Cd5Te4Se [P3m1, #156] by HSE06 -> theoretical least direct gap 1.17 eV, theoretical band gap with spin-orbit coupling 0.87 eV, theoretical least direct gap with spin-orbit coupling 0.87 eV; vs experiment: Cd5Te4Se (alloy, F-43m): band gap = 1.43 eV (photoluminescence)